DFT results

According to r2SCAN, a delafossite EuCuO₂(101̄1) slab (a half layer of Eu termination above O) has an outward relaxation of surface Eu atoms relative to the slab center of -0.21 angstrom.
According to PBEsol, B4 Nb3 W1 [Cm] has an incompressibility of 298 GPa.
According to r²SCAN+rVV10, F2 Np1 O2 [R3̄m] has an exfoliation energy of 12.0 meV/Å^2, an energy of exfoliation of 36 meV per atom and a monolayer ionization potential of 8.06 eV.
Experiment gives Nb3Br8 (R-3m) a highest zone-centre phonon of 310 cm⁻¹ (300 K, polarized Raman scattering). According to PBE+D3, β-Nb₃Br₈ (remark: without LO-TO splitting) has a highest Γ-point phonon frequency of 305 cm-1.